Simulation summary

crystal	space group	system	experiment	method	result
silver hexafluoroantimonate(V) (AgSbF6)	Ia-3	-	-	DFT-r2SCAN	nearest neighbours (Sb–F) 1.90 Å; nearest neighbours (Ag–F) 2.47 Å
Ba4 In1 Pd1	P21/m	-	-	DFT-r2SCAN	electrons per atom (filled shells, In 5p) 3.4; band centre from the Fermi level (filled shells, In 5p) -0.79 eV
Mg2 Pd3 Pt1	Cmmm	-	-	DFT-PBEsol	lowest optical phonon at the zone centre (negative if imaginary) 104.4 cm⁻¹
Y4NS2	R-3m	-	-	DFT-HSE06	sizes of the largest moments within atomic spheres (Y) 0.19 μB
Ga1 S6 Y3	Cmc21	S_{i} center	-	DFT-HSE06	transition level above valence band (+2/0) 0.82 eV; transition level below conduction band (+2/0) 2.27 eV; transition level above valence band (0/-2) 2.26 eV; transition level below conduction band (0/-2) 0.83 eV
Ge1 Li2 S2 Se2 Sr1	Fmm2	-	-	DFT-PBEsol	mean electron mass 0.40 electron masses
Ni9 Sn1	Cmmm	u: 4.0, double counting: fixed, bands: pbesol, kelvin: 600	-	PBEsol+DMFT at 600 K with U = 4 eV and a fixed double counting	magnetic ions' share of the states at the poorer edge of the gap by DMFT, taken as 0 if there is no gap or a wide band sets it 0.00 %
Br4 Co1 K1	Fddd	-	-	r2SCAN+U+rVV10	quadrupole coupling size (Co) 150 MHz; highest NQR line (Co) 31.3 MHz; field gradient Vzz (Br) 25.9 ×10²¹ V/m²; field gradient's asymmetry (Br) 0.09; quadrupole coupling size (Br) 193 MHz; highest NQR line (Br) 96.6 MHz
Rh3 Y3 Zn1	Cmcm	-	-	DFT-r2SCAN	reflectance (450 nm) 49 %; reflectance (550 nm) 49 %; reflectance (633 nm) 55 %; reflectance (650 nm) 56 %
Sn1 Ti2	P63/mmc	-	-	PET-OMat-S (machine-learned potential)	lowest optical phonon at the zone centre (negative if imaginary) 48.13 cm⁻¹
Ag1 Ca2 Pt4 Sn3	P-4m2	-	-	DFT-r2SCAN	nearest neighbours (Pt–Sn) 2.58 Å; nearest neighbours (Pt–Ag) 2.74 Å; nearest neighbours (Ca–Pt) 3.22 Å
In1 Sc1 Zn2	Amm2	-	-	DFT-r2SCAN	resistivity times mean free path along worst axis 22.0 ×10⁻¹⁶ Ω m²
Ge1 Si3 W2	C2	-	-	DFT (LDA)	calculated band gap 0.00 eV
Ca1 Mg5 Sb4	P-3m1	absolute temperature 300 K	-	r2SCAN+rVV10	lattice thermal conductivity within one 100 nm grain (a) 1.4 W/(m K); lattice thermal conductivity within one 100 nm grain (b) 1.4 W/(m K); lattice thermal conductivity within one 100 nm grain (c) 1.1 W/(m K)
In9 Sc2 Sr3	Immm	-	-	DFT-r2SCAN	mean interband ε2 from 800 to 2500 nm 28
gallium trifluoride (GaF3)	R-3c	-	a = 5.012, c = 12.99 Å (293 K, diffraction)	OFR2	lattice constant a 4.898 Å; lattice constant c 13.138 Å
wurtzite-stannite Cu2ZnSiS4	-	substitutional boron impurity at the zinc site, 1 out of 4	undoped Cu2ZnSiS4 (wurtz-stannite, Pmn21): band gap = 2.97 eV (300 K, indirect)	DFT-HSE06	calculated widest gap near the Fermi level 1.870 eV; calculated gap between filled and empty levels 0.000 eV
NaCl-type magnesium selenide	-	uniaxial strain ∥ [111]: -3%	-	DFT (LDA)	lowest optical phonon at the zone centre (negative if imaginary) 208.3 cm⁻¹
2H-copper scandium oxide	P63/mmc	Zr_{Sc} center	-	r2SCAN with HSE06 band edges	zero phonon line (hole capture at charge -1) 2.36 eV; relaxation energy (hole capture at charge -1) 0.74 eV; mean phonon energy (hole capture at charge -1) 52 meV; lower bound on the Huang Rhys factor (hole capture at charge -1) 14.0; classical barrier to nonradiative capture (hole capture at charge -1) 0.90 eV; emission peak if radiative (hole capture at charge -1) 1.63 eV
Ce1 Cl3 H9 N3	P-1	-	-	r2SCAN+rVV10 shifted to the HSE06 gap	onset of direct absorption at 1 per μm 6.34 eV; calculated onset above band gap 1.57 eV; onset of direct absorption at 10 per μm 8.69 eV; direct absorption at 589 nm 0.00 per μm; efficiency of an ideal solar cell 0.5 μm thick by direct absorption 0.0 %
rutile iridium dioxide	-	Zr_{Ir} center, 1 out of 8	-	DFT-r2SCAN	density of states within about 0.4 eV of the Fermi level 0.444 states/eV per atom
PbMoO4	I41/amd	-	-	DFT-HSE06	calculated least direct gap 3.97 eV
Hf3N4	C2/m	-	-	DFT-r2SCAN	mean on site force constant (Hf) 309 N/m; mean on site force constant (N) 238 N/m
zinc sulphate (ZnSO4)	Pmn21	-	-	r2SCAN with spin–orbit coupling	valence spin splitting 0.00 meV; conduction spin splitting 0.00 meV
Ge1 Si3	P-4m2	pressure: 6 GPa	-	DFT (LDA)	volume 19.3 Å³ per atom
(110)-oriented Mn1 Pd7 surface	Cmmm	outermost layer Pd, subsurface Pd, Pd and Mn	-	DFT-r2SCAN	work function 4.72 eV
Ba4 N4 Zr1	P-1	-	-	DFT-r2SCAN	rms displacement at 298 K (N, a) 0.125 Å; rms displacement at 298 K (N, b) 0.133 Å; rms displacement at 298 K (N, c) 0.134 Å
Y3 Zr4	P63/m	-	-	DFT-r2SCAN	reflectance (450 nm) 59 %; reflectance (550 nm) 60 %; reflectance (633 nm) 57 %; reflectance (650 nm) 57 %
Al2 In3 P1 Sb4	Cm	strained +3% in shear between [010] and [001]	-	DD-RSH-CAM	calculated band gap 0.76 eV
YScPd2	P4/mmm	-	-	DFT-r2SCAN	states at the Fermi level per eV per atom of its element (Y 4d) 0.65; states at the Fermi level per eV per atom of its element (Sc 3d) 0.74; states at the Fermi level per eV per atom of its element (Pd 4d) 0.17
As2 P6 Sr5	C2/m	-	-	r2SCAN+rVV10	calculated least direct gap 1.40 eV
Ni2 Sn1	P63/mmc	-	-	DFT-r2SCAN	shear modulus 44 GPa; Young's modulus 121 GPa